| Formula | Symmetry | System | Functional | Remark | Result | expt. |
|---|---|---|---|---|---|---|
| NaCr2MoF8 | C2/m | - | r2SCAN+U | - | me* 2.90 mₑ | - |
| MgZnSeS | P3m1 | - | DFT-HSE06 | - | net magnetic moment μ 0.0 Bohr magnetons per atom | - |
| 1T-GeI2 | - | - | r2SCAN+U+rVV10 | - | G-modulus 11 GPa; Young's modulus E 27 GPa | - |
| Ta3SiC | Pnma | double counting: fixed, bands: r2scan, kelvin: 600 | r2SCAN+DMFT at 600 K with a fixed double counting, paramagnetic | - | energy gap from paramagnetic DMFT 0.0 eV; effective mass enhancement from dynamical mean-field theory 1.05; Sommerfeld coefficient γ per formula unit from DMFT 3.7 mJ/(mol K²); largest persistent on-site moment along one axis in the paramagnetic DMFT solution 0.05 Bohr magnetons; largest instantaneous local magnetic moment along one axis from DMFT 1.66 Bohr magnetons | - |
| CdSbI | P21/m | - | r2SCAN+rVV10 | - | valence band DOS mass 1.2 mₑ; effective density of states for holes at T = 300 K 3.2e+19 cm^-3; energy separation ΔE to the next valence band 0.90 eV | - |
| BaPdO3 | P63mc | -1.2% uniaxial strain along [11-20] | DFT-PBEsol | - | lowest q = 0 optical phonon frequency ν_opt (minus sign if imaginary) 82.39 cm^-1; ε∞ (isotropic average) 5.750; mean long-wavelength refractive index 2.398 | - |
| Mg2SiSe4 | I-42m | - | r2SCAN and r2SCAN+rVV10 | signs depend on the cell's orientation | linear electrooptic coefficient r41 (electronic only) -1.51 pm/V; linear electrooptic coefficient r63 (electronic only) -1.52 pm/V | - |
| TiIrCu4 | F-43m | - | DFT-PBEsol | - | density of states within about 0.2 eV of the Fermi energy 0.786 states/eV per atom | - |
| TeSe | P212121 | - | r2SCAN+rVV10 | - | m*h,a 0.59 mₑ; mh* (∥ c) 1.6 mₑ; b-axis hole mass mh,b 2.2 mₑ | - |
| ScCuAu4 | P4/mmm | - | DFT-r2SCAN | - | interband contribution to ε2 at 3 eV 11; interband contribution to ε2 at 5 eV 7.0 | - |
| NiPt2B | Pnma | - | DFT-r2SCAN | - | μ0M 0.13 T; electron spin polarisation at εF -45 % | - |
| MoTeO6 | R-3 | - | r2SCAN + spin-orbit coupling | - | VB spin splitting 0.00 meV; valence-band spin-splitting constant 0.00 eV Å; conduction band spin-splitting energy 0.00 meV; coefficient α of the linear-in-k spin splitting in the conduction band 0.00 eV Å | - |
| BaBi2F12 | P-1 | 2D slab, 2-layer slab | HISS | - | calculated smallest direct gap 5.920 eV; reciprocal of the direction-averaged inverse hole effective mass 5.369 mₑ | - |
| Ba2PtZrO6 | Fm-3m | F on O's site | DFT-HSE06 | - | (1+/0) charge transition level above the VBM 1.98 eV; (1+/0) charge transition level below the CBM 1.33 eV; (0/1−) charge transition level above the VBM 3.06 eV; (0/1−) charge transition level below the CBM 0.26 eV | - |
| SrMg2As2 | P-3m1 | O-on-As substitution (O_As) | r2SCAN+rVV10 with HSE06 band edges | - | emission linewidth at 300 K for hole capture by the 0 charge state 0.36 eV | - |
| K2Cu2ThS4 | C2/m | - | DFT-r2SCAN | - | average K Bader charge 0.82 e; average Cu Bader charge 0.44 e; average Th Bader charge 2.29 e; average S Bader charge -1.20 e | - |
| WMoSn | I4/mmm | neutral W vacancy, 30-atom cell, from the pure elements | PET-OMat-S (machine-learned potential) | - | formation energy 3.4 eV | - |
| YCoIrSi2 | I-4m2 | - | DFT-r2SCAN | - | interband contribution to ε2 at 0.5 eV 33; interband contribution to ε2 at 0.75 eV 37; interband contribution to ε2 at 1 eV 32; interband contribution to ε2 at 1.25 eV 24; interband contribution to ε2 at 1.5 eV 19; interband contribution to ε2 at 2 eV 15 | - |
| Na4SeS | P4/mmm | - | DFT-HSE06 | - | calculated band gap 3.2 eV | - |
| Y2FeIn8 | P4/mmm | - | DFT-r2SCAN | - | electron occupation of the 5p subshell per indium atom 2.0; occupied In 5p band centre relative to EF -3.28 eV | - |
| La2US5 | Pnma | - | DFT-r2SCAN | - | principal component of the electric field gradient at the lanthanum site 7.44 ×10²¹ V/m²; EFG asymmetry parameter η at the La site 0.28; unsigned quadrupole coupling constant (QCC) of La 37.1 MHz; highest La NQR frequency 7.88 MHz | - |
| TiW3 | Immm | (112)-oriented surface, TiW3 termination above TiW3 | DFT-r2SCAN | - | work function Φ 4.8 eV | - |
| U2SbN2 | I4/mmm | (101) surface, ending in U over N | DFT-r2SCAN | - | work function Φ 2.7 eV | - |
| Rb2Cu2TiS4 | P42/mcm | based on the r2SCAN crystal structure | LC-ωPBE | - | calculated band gap 7.2 eV | band gap = 2.19 eV (optical absorption) |